When Cs2CrO4 (Pnma) is measured, the refractive index is 1.75 (powder, at 589 nm, least principal value, grain immersion in white light). caesium chromate in Pnma was studied in DFT (r2SCAN), where its high-frequency dielectric constant ε∞ equals 2.81, its ionic contribution to the dielectric constant equals 4.21, its optical index n equals 1.68, its Δn equals 0.016, its reflectance in the transparent region below the gap equals 0.064 and its electronic polarizability equals 13.4 Å³ per formula unit.